formula, space group, case, method, remark, result, observed
chromium iron scandium nitride (CrFe₂ScN), P4/mmm, -, rev-vdW-DF2, -, DOS within ~0.4 eV of EF 0.954 states/eV per atom; spin polarization P close to the Fermi level -11.23 %; highest spin moment of any atom 1.286 μB, -
strontium silver fluoride (Sr₂AgF₇), P-1, -, r2SCAN+rVV10, -, D_calc 4.91 g cm⁻³; energy relative to competing phases 4 meV per atom; crystal binding energy relative to isolated atoms 4.39 eV per atom, -
CuHg2GaSe4, I-42m, (001) surface, r2SCAN, -, surface formation energy 0.23 J m⁻², -
CdGaAlS4, I-4, "gap: G0W0, wavelength: 589, thickness: 500", "an independent-particle absorption spectrum (r2SCAN, shifted to G0W0's gap)", -, theoretical optical absorption edge minus bandgap 0.04 eV; RI at 589 nm 2.24; optical birefringence at 589 nm 0.010, -
GaAlSe3, Cc, -, r2SCAN, -, refractive index for light polarized along the b axis 2.486; refractive index for light polarized at θ = 72° from z and φ = 0° from x 2.491; refractive index nc (E ∥ c) 2.543, -
cerium actinium nickel oxide (CeAc₂NiO₆), C2/m, -, r2SCAN+U, -, AFM ordering temperature (TN) 7.2 K; T_MFA 8.6 K; Curie–Weiss θ 4.0 K; spin-wave bandwidth 3.8 meV; highest magnon speed 0.85 km/s; lowest spin-wave speed c_min 0.68 km/s, -
ZrHf2SSe5, P3m1, -, DSH, -, theoretical bandgap 1.20 eV, -
ErVO4, I41/amd, -, r2SCAN, -, volume 12.9 Å^3/atom, volume 13.17 Å³/atom (diffraction)
SrRh₂Al₁₀ intermetallic, Cmcm, -, r2SCAN, -, total magnetic moment per atom 0.00 μB/atom, -
SrPd₃Zn₉ intermetallic, C2/m, -, r2SCAN, -, ε2 at 0.5 eV excluding the intraband (Drude) term 160; ε2 at 0.75 eV excluding the intraband (Drude) term 83; ε2 at 1 eV excluding the intraband (Drude) term 46; ε2 at 1.25 eV excluding the intraband (Drude) term 28; ε2 at 1.5 eV excluding the intraband (Drude) term 18; ε2 at 2 eV excluding the intraband (Drude) term 11, -
Nb2CrMn3Ru6, C2/m, -, SevenNet-l3i5 (machine-learned potential), -, volume 14.4 Å^3/atom, -
SrCaMg₂Sn₂ intermetallic, P3m1, mobile holes (h⁺), r2SCAN + spin-orbit coupling, "The undoped crystal's own electrons and holes change the coefficient by 10 μV/K or more up to 10²⁰ per cm³ at 300 K, up to 10²⁰ at 600 K and up to 10²⁰ at 900 K, and the second set's often at heavier doping and lower temperature too. Those values, of which some even have their sign reversed, hang on the overlap, and on giving electrons and holes the same relaxation time. r2SCAN can close a real gap. HSE06 gives these bands no gap", maximum power factor per unit relaxation time (PF/τ) at 300 K 2.2 ×10¹⁰ W/(m K² s); maximum power factor per unit relaxation time (PF/τ) at 600 K 8.0 ×10¹⁰ W/(m K² s); maximum power factor per unit relaxation time (PF/τ) at 900 K 15 ×10¹⁰ W/(m K² s), -